At the PET-OMAD-S (machine-learned potential) level, Si₃CSn₂ (Imm2) (+0.75% biaxial strain parallel to (100)) shows a volume of 20.5 Å³ per atom.
According to r²SCAN+rVV10, PbSiTe₃ (C2/m) has a volume of 34.3 Å³ per atom.
At the DFT (r2SCAN) level, YNiPb intermetallic (Pnma) shows a volume of 21.1 Å³ per atom.
According to DFT (r2SCAN), Na₂ZrMo₃O₁₂ (sodium zirconium molybdenum oxide) (C2/c) has a volume of 12.5 Å³ per atom. Experimentally, it has a volume of 12.60 Å³/atom (diffraction).